Compound  Symmetry  System  expt.  Method  Remark  ΔEf [eV atom⁻¹]
monoclinic ordered Mg0.5Hg0.5Se0.75S0.25  No. 6  -  -  r2SCAN  -  -0.85
MAX-phase V2GaC  -  -  -  PBEsol  -  -0.59
cubic VAg3  No. 221  -  -  HSE06  doubtful: it includes the strain energy of another functional's geometry  0.09
rock salt thulium monoarsenide  No. 225  -  formation enthalpy -72.8 kcal/mol (NaCl structure)  revPBE  -  -1.46
orthorhombic Mn3B4  No. 71  -  formation enthalpy -236.4 kJ/mol (orthorhombic, 298 K)  SevenNet-l3i5 (machine-learned potential)  -  -0.44
RbCuSe  I4/mmm  -  -  PBEsol  -  -0.58
CsCl-type IrAl  -  -  formation enthalpy -185 kJ/mol (by direct synthesis calorimetry)  BEEF-vdW  -  -0.95
cubic Rb2SrBeH6  No. 225  -  -  r2SCAN  -  -0.21
Mo3Ru4Al  Cmmm  -  -  r2SCAN  -  -0.19
tetragonal Ba8AuP5  No. 82  -  -  r2SCAN+rVV10  -  -1.23
monoclinic Y5Cu  No. 12  -  -  r2SCAN  -  -0.01
trigonal FeCoRuGe  No. 156  P3m1 order with 33% unlike pairs  -  PBEsol  -  -0.14
rhombohedral Ba2Cd3Ag  No. 166  -  -  rVV10  doubtful: it includes the strain energy of another functional's geometry  -0.29
tetragonal SrMg3SnN4  No. 88  -  -  r2SCAN  -  -0.78
tetragonal BaFeCoP2  No. 119  -  -  r2SCAN  -  -0.82
tetragonal SnBiO2I  No. 107  -  -  TM  doubtful: it includes the strain energy of another functional's geometry  -1.28